Simulation summary

Sc2HfTiSn2 (P-4m2) was studied in DFT-r2SCAN, where its ρ_calc equals 6.82 g/cc, its formation energy ΔEcp relative to the most competing phases equals 4 meV per atom, its energy of cohesion equals 4.84 eV per atom and its electronic density of states at the Fermi level N(EF) equals 0.60 per eV per atom.
Electrons in La2OTe2 (Ibam) was studied in HSE06 + spin-orbit coupling, where its Seebeck coefficient at 900 K and a carrier concentration of 1e+18 cm⁻³ equals -262 uV/K, its Seebeck coefficient at 900 K and a carrier concentration of 1e+19 cm⁻³ equals -312 uV/K and its Seebeck coefficient at 900 K and a carrier concentration of 1e+20 cm⁻³ equals -141 uV/K.
Sc2Hf2BiSb (I4mm) was studied in DFT-r2SCAN, where its ε2^inter(0.5 eV) equals 62, its ε2^inter(0.75 eV) equals 39, its ε2^inter(1 eV) equals 19, its ε2^inter(1.25 eV) equals 16, its ε2^inter(1.5 eV) equals 15 and its ε2^inter(2 eV) equals 14.
Within r2SCAN + spin-orbit coupling, zirconium disulfide (R-3m) (remark: The undoped crystal's own electrons and holes change the coefficient by 10 μV/K or more up to 10¹⁸ per cm³ at 900 K, and the second set's often at heavier doping and lower temperature too. Those values hang on the gap, and on giving electrons and holes the same relaxation time. r2SCAN usually makes a gap too narrow. HSE06 gives these bands a gap of 1.62 eV) is found to have a S_undoped(600 K) of -156 uV/K and a S_undoped(900 K) of -105 uV/K.
Within DFT-HSE06, Cu3Fe4V6O24 (P1) is found to have a calculated band-gap energy of 3.27 eV.
Within DFT-r2SCAN, MgCr2Se4 (Fd-3m) (at 300 kelvin) is found to have a frequency at 50% cumulative lattice thermal conductivity for 100 nm grains of 61 cm-1 and a frequency at 90% cumulative lattice thermal conductivity for 100 nm grains of 128 cm-1.
Within PET-OMat-S (machine-learned potential), Mg2Pd3Sn (P-3m1) is found to have a wavenumber of the lowest-lying optical phonon at the Brillouin zone centre (negative if imaginary) of 75.03 cm-1.
Within DFT-r2SCAN, Ti2Cr3Si (R-3m) is found to have a formation energy from the elements of -0.19 eV per atom.
Within SOGGA, the point defect W_Hg in stannite Cu2HgSnTe4 (substitution level 1/4) (remark: doubtful: the moment doesn't fit the electron count, so bands are partly filled on this k-mesh) is found to have a calculated occupied-unoccupied gap of 0.000 eV.
Within rev-vdW-DF2, CdV2S6 (C2/m) is found to have a formation energy from the elements of -0.68 eV per atom.
Within r2SCAN+rVV10, KTlTe5 (Cm) is found to have a first-neighbor distance r(Te–Te) of 2.81 Å, a shortest Tl–Te bond length of 3.45 Å and a shortest K–Te bond length of 3.57 Å.
Within DFT-r2SCAN, AgTlSiSe4 (I-4) (remark: doubtful) is found to have a static k value of 13.7.
MnCo8 (I4/mmm) was studied in DFT-r2SCAN, where its absorption cross section per unit volume of a small sphere in water from 400 to 700 nm equals 14 μm²/μm³ and its absorption cross section per unit volume of a small sphere in water from 700 to 1350 nm equals 4.4 μm²/μm³.
Within DFT-HSE06, Rb3Pu3SnSe8 (R-3m) is found to have a calculated band-gap energy of 0.05 eV.
Within r2SCAN+rVV10, tetragonal Si3Ge(112) [diamond structure (110)] covered by trigonal HfS2(0001) is found to have a work of separation (WoS) of 0.38 J m-2, a minimum interfacial distance of 2.20 Å and an interfacial dipole energy of 0.81 eV.
Within PBEsol+DMFT, a neutral Co-on-Si antisite in GdCo2Si2 (I4/mmm) (40-atom cell) is found to have a max. long-lived d moment (PM state) of 0.342 μB and a maximum instantaneous local moment of a d shell of 1.498 μB.
Within PET-MAD-S 1.6+D3(BJ) (machine-learned potential), greenockite (cadmium sulfide) is found to have a volume per atom of 25.0 Å³ per atom. Measurements on it find a volume of 25.12 Å³/atom (diffraction).
Within r2SCAN+U, K3MoF7 (Cm) is found to have a ΔE to next VB (same spin) of 0.00 eV and an E_VBM − E_VBM(opposite spin) of 2.22 eV.
MgIn4Ga4 (001) (I4/mmm) (7.1 Å thick) was studied in DFT-r2SCAN (remark: doubtful: it includes the strain energy of another functional's geometry), where its surface energy equals 0.33 J m-2.
Within DFT-r2SCAN, RbCu3S2 (C2/m) is found to have a splitting of the top two valence bands of 0.03 eV.
Within HSE06 + spin-orbit coupling, holes in YBiO3 (Pnma) is found to have a Seebeck coefficient at 900 K and a carrier concentration of 1e+18 cm⁻³ of 705 uV/K, a Seebeck coefficient at 900 K and a carrier concentration of 1e+19 cm⁻³ of 507 uV/K, a Seebeck coefficient at 900 K and a carrier concentration of 1e+20 cm⁻³ of 312 uV/K and a Seebeck coefficient at 900 K and a carrier concentration of 1e+21 cm⁻³ of 140 uV/K.
The point defect N_Te in alpha-gallium germanium telluride was studied in DFT-HSE06, where its E(0/1-) - E_VBM equals 0.03 eV and its E_CBM - E(0/1-) equals 0.87 eV.
TcIr (P-6m2) was studied in DFT-r2SCAN, where its Tc 4d projected DOS at the Fermi level (states/eV per Tc atom) equals 0.79 and its Ir 5d projected DOS at the Fermi level (states/eV per Ir atom) equals 0.51.
Within r2SCAN+rVV10, C8H6Cl2CuN2 (C2/m) is found to have a rate of change of the band gap with pressure of -25.0 meV/GPa, a calculated band gap volume deformation potential of 0.43 eV, a calculated direct-gap volume deformation potential aV of 0.26 eV, a logarithmic derivative of the magnetic moment with respect to volume of 0.13 and a bulk modulus −V(∂P/∂V) of 17.3 GPa.
Within r2SCAN+rVV10 with HSE06 band edges, the point defect N_S in Nb2PS10 (P2_12_12) (Wyck. 4c, x/a = 0.06, y/b = 0.62, z/c = 0.4) is found to have an emission FWHM at 300 K for electron capture in charge state 0 of 0.21 eV.
Within EAM (force field), Fe6PtNi (Fm-3m) is found to have a G_Hill of 38.17 GPa, an aggregate Young's modulus Y (VRH) of 104.9 GPa, an elastic stiffness constant C11 of 234.5 GPa, an elastic stiffness constant C12 of 52.42 GPa, an elastic stiffness constant C13 of 133.6 GPa and an elastic stiffness constant C33 of 149.0 GPa.
Within DFT-r2SCAN, Ba2PbB6O12 (R-3c) is found to have a formation energy from the elements of -2.68 eV per atom.
TlHoGeBr6 (P312) was studied in DFT-HSE06 (remark: 4f levels left out), where its calculated band-gap energy equals 3.94 eV.
Within r2SCAN+rVV10, GeOF2 (C2/m) is found to have a number of electrons in occupied 4s states per Ge atom of 0.5, a VBM-referenced center of mass of the occupied Ge 4s partial DOS of -6.61 eV, a number of electrons in occupied 4p states per Ge atom of 0.8, a VBM-referenced center of mass of the occupied Ge 4p partial DOS of -3.57 eV, a number of electrons in occupied 2p states per O atom of 4.9 and a VBM-referenced center of mass of the occupied O 2p partial DOS of -1.66 eV.
Ba2TeO (P4/mmm) was studied in evGW0@r2SCAN, where its calculated band-gap energy equals 1.69 eV. As measured, Ba2TeO (P4/nmm) has an optical gap of 3.0 eV (approximate value).
Within DFT-r2SCAN, Ta3NbW2C3 (P3m1) is found to have an elastic stiffness constant C33 of 524.2 GPa, an elastic stiffness constant C44 of 137.1 GPa, a ν (Hill average) of 0.268, an isotropic aggregate VP of 5.837 km s⁻¹, a transverse acoustic velocity vT in polycrystalline form of 3.285 km s⁻¹ and an elastic Debye temperature θD of 458.6 K.
The neutral point defect Hf_Sb in half-Heusler HfRuSb (24-atom cell, chemical potentials of the pure elements) was studied in DFT-r2SCAN, where its formation enthalpy equals 0.42 eV.